DFT results

At the r²SCAN level, the (001) surface plane of monoclinic Be₃Ge₂O₇ (P2₁) shows a surface ionization energy of 8.8 eV.
At the HSE level, the (33-1) surface plane of monoclinic Cd₃O₂S (Cc) (top layer Cd, then CdO₂S, from the bulk band edges) shows a surface ionization energy of 6.4 eV.
At the HSE level, the (100) surface of Li3Ga(BO3)2 (P-1) (ending in O over Li2B, O and O, from the bulk band edges) shows a surface ionization energy of 7.2 eV.
At the HSE level, the (110) surface of YBiO4 (C2/c) (ending in O over Y, from the bulk band edges) shows a surface ionization energy of 6.6 eV.
At the HSE level, the (001) surface of Al2AsP (P-4m2) (ending in half a plane of Al over P, from the bulk band edges) shows a surface ionization energy of 5.9 eV.
At the r²SCAN+rVV10 level, the (0001) surface plane of 1T-zirconium disulphide (top layer S, then Zr, from the bulk band edges) shows a surface ionization energy of 6.5 eV. Measurements on ZrS2 (P-3m1) find a surface ionisation energy of 6.9 eV (single crystal, (001) face, photoemission threshold).
At the HSE level, the (010) surface plane of orthorhombic ordered Ba₀.₂₅Sr₀.₇₅O (Cmmm) (top layer BaSrO₂, then Sr₂O₂, from the bulk band edges) shows a surface ionization energy of 3.8 eV.
According to r²SCAN+U, the (101) surface of PbCrO(BO3) (Pnma) (ending in O over B, Pb, 2 O, Pb and O, from the bulk band edges) has a surface ionization energy of 5.8 eV.